According to r²SCAN+U, AlV3O6F2 (No. 59) (remark: the magnetic order is undecided) has a magnetic moment per atom of 0.33 μB per atom.
At the r2SCAN level, CoAgZn6 (No. 187) shows a magnetic moment per atom of 0.00 μB per atom.
At the r2SCAN level, Sc3IrO (No. 167) shows a magnetic moment per atom of 0.11 μB per atom.
At the HSEsol level, O (No. 136) shows a magnetic moment per atom of 1.00 μB per atom.
At the r2SCAN level, CuAl2Sn2P5 (No. 5) shows a magnetic moment per atom of 0.00 μB per atom.
At the r2SCAN level, CoRh4 (No. 166) shows a magnetic moment per atom of 0.49 μB per atom.
At the r2SCAN level, Ba2RhOF6 (No. 9) shows a magnetic moment per atom of 0.00 μB per atom.
According to r2SCAN, BaGe2O4 (No. 65) has a magnetic moment per atom of 0.00 μB per atom.
When Ni3Pt (Pm-3m) is measured, the saturation moment per atom is 0.38 μB (Cu3Au type (L1_2), ordered, annealed, ordered; extrapolated to 0 K). At the r2SCAN level, L12 Ni3Pt shows a magnetic moment per atom of 0.71 μB per atom.
According to r²SCAN+rVV10, a Fe4Pt2Pd3(001) slab (No. 12) (t_film = 15.3 Å) has a magnetic moment per atom of 1.63 μB per atom.
According to SOGGA, Na2FeH4 (No. 69) (parallel magnetic moments) has a magnetic moment per atom of 0.14 μB per atom.
Experimentally, FeB (Pnma) has a saturation moment per atom of 0.56 μB (FeB type, bulk magnetic measurements). According to PBEsol, FeB (No. 62) has a magnetic moment per atom of 0.55 μB per atom.
According to r2SCAN, LiLaO(O2) (No. 14) has a magnetic moment per atom of 0.00 μB per atom.
As measured, Li2CoCl4 (Cmmm) has a saturation moment per atom of 0.34 μB (powder, in a saturating field, 2.5 K, SQUID magnetisation at 70 kOe). At the r²SCAN+U level, Li2CoCl4 (P2/m) shows a magnetic moment per atom of 0.00 μB per atom.
At the r2SCAN level, Fe2CoZnN (No. 123) shows a magnetic moment per atom of 1.19 μB per atom.
According to r2SCAN, Na2GdIO6 (No. 14) has a magnetic moment per atom of 0.00 μB per atom.